DFT results

Task: estimate the MS-PBEl result for Na3AgAu2C6 in C2/m.
Answer: atomic volume 19 Å^3/atom

Task: estimate the r2SCAN+rVV10 result for Pb₃ZrO₅ in #2.
Answer: atomic volume 17 Å^3/atom

Task: estimate the HSE06+D3(BJ) result for niobium(IV) sulfide in #166 (+1.5% [11̄00] uniaxial strain).
Answer: atomic volume 19 Å^3/atom

Task: estimate the DFT (PBEsol) result for CdZnSn₂SbP₃ in #1 (under an applied pressure of 8 GPa).
Answer: atomic volume 23 Å^3/atom

In experiments on Ni4W (I4/m), the volume is 11.67 Å³/atom (diffraction).
Task: estimate the HSEsol result for Ni₄W in #87.
Answer: atomic volume 11 Å^3/atom

Task: estimate the DFT (r2SCAN) result for Mg₅Cd₂Ga in #140.
Answer: atomic volume 21 Å^3/atom

Q: What does hybrid DFT (HSE06) give for MgOs₂O₆ in #146?
A: The atomic volume is 11 Å^3/atom.

Task: estimate the r2SCAN+rVV10 result for MgSc₂Fe in #123.
Answer: atomic volume 19 Å^3/atom